{"compound": "rutile GeO2", "space_group": "P42/mnm", "system": "-1.2% biaxial strain in the (001) plane", "method": "rigid-ion Morse (force field)", "volume [A^3/atom]": 9.3, "measured": "unstrained GeO2 (P42/mnm): volume = 9.26 Å³/atom (diffraction)"}
{"compound": "cuprite (cuprous oxide)", "system": "uniaxial [001] strain of +1.5%", "method": "DFT-PBEsol", "volume [A^3/atom]": 12.6, "measured": "unstrained Cu2O (Pn-3m): volume = 12.96 Å³/atom (diffraction)"}
{"compound": "MoTa2B6", "space_group": "P6/mmm", "method": "DFT-r2SCAN", "ρ_calc [g/cm³]": 10.70, "Fermi-level density of states [per eV per atom]": 0.32}
{"compound": "quaternary Heusler SnNiCoMn", "method": "DFT-PBE", "maximum local magnetic moment [Bohr magnetons]": 3.44, "magnetic polarization J [T]": 1.09, "absolute value of the spin polarization at EF [%]": 54, "ferromagnetic stabilization energy relative to the lowest competing magnetic order [meV per magnetic atom]": 52, "measured": "saturation moment per atom = 1.2 μB (5 K, magnetisation isotherm to 50 kOe)"}
{"compound": "ZnRh2O4", "space_group": "Fd-3m", "method": "DFT-r2SCAN", "volume [A^3/atom]": 11.1, "measured": "volume = 11.12 Å³/atom (diffraction)"}
{"compound": "NbRh3", "space_group": "Pm-3m", "system": "on the lattice of HfRh3", "method": "DFT-r2SCAN", "density of states within about 0.2 eV of the Fermi energy [states/eV per atom]": 0.560, "average vF [10⁵ m/s]": 5.272}
{"compound": "B2 RuSc", "method": "DFT-r2SCAN", "density of states within about 0.2 eV of the Fermi energy [states/eV per atom]": 0.803, "average vF [10⁵ m/s]": 5.841}
{"compound": "rutile (titanium dioxide)", "method": "DFT-PBE", "relative permittivity εr (electronic contribution, averaged over directions)": 7.924, "mean long-wavelength refractive index": 2.815, "measured": "electronic permittivity = 7 (rutile), refractive index = 2.71 (rutile, pigment)"}
{"compound": "layered hexagonal MoMgN2", "system": "under biaxial strain of +2% in the (0001) plane", "method": "GW (G0W0 from PBE)", "calculated direct gap Eg,dir [eV]": 2.014}
{"compound": "CrLa2O2I4", "space_group": "P-1", "method": "r2SCAN+U", "net spin moment [μB/atom]": 0.00}
{"compound": "ordered NiCl1.5Br0.5", "space_group": "C2/m", "method": "DFT (LDA)", "remark": "doubtful: the gap is so narrow that the bands may be inverted", "hole effective mass (harmonic mean over directions) [mₑ]": 1.010}
{"compound": "Sn2TeI2", "space_group": "R-3m", "method": "r2SCAN+rVV10", "heat of formation [eV atom⁻¹]": -0.41}
{"compound": "Np2SbO2", "space_group": "I4/mmm", "method": "DFT-PBE", "net spin moment [μB/atom]": 1.40}
{"compound": "ordered Ge0.5Si2.5N4", "space_group": "R-3m", "system": "carbon substitutional on nitrogen (next to 4 Si), 1/16 substitution", "method": "r2SCAN+D3(BJ)", "calculated width of the largest electronic gap close to EF [eV]": 1.491, "calculated occupied-unoccupied gap [eV]": 0.000}
{"compound": "Al2GaP3", "space_group": "P3m1", "method": "DFT-PBEsol", "bulk elastic modulus [GPa]": 86}
{"compound": "ZrC2N4", "space_group": "Pbcn", "method": "r2SCAN+D4", "wavenumber of the softest optical phonon [cm-1]": 64, "highest phonon frequency at Γ with the non-analytical term correction [cm-1]": 2299, "combined spectral width of the hyperbolic regions [cm-1]": 465, "lowest polar phonon frequency [cm-1]": 121}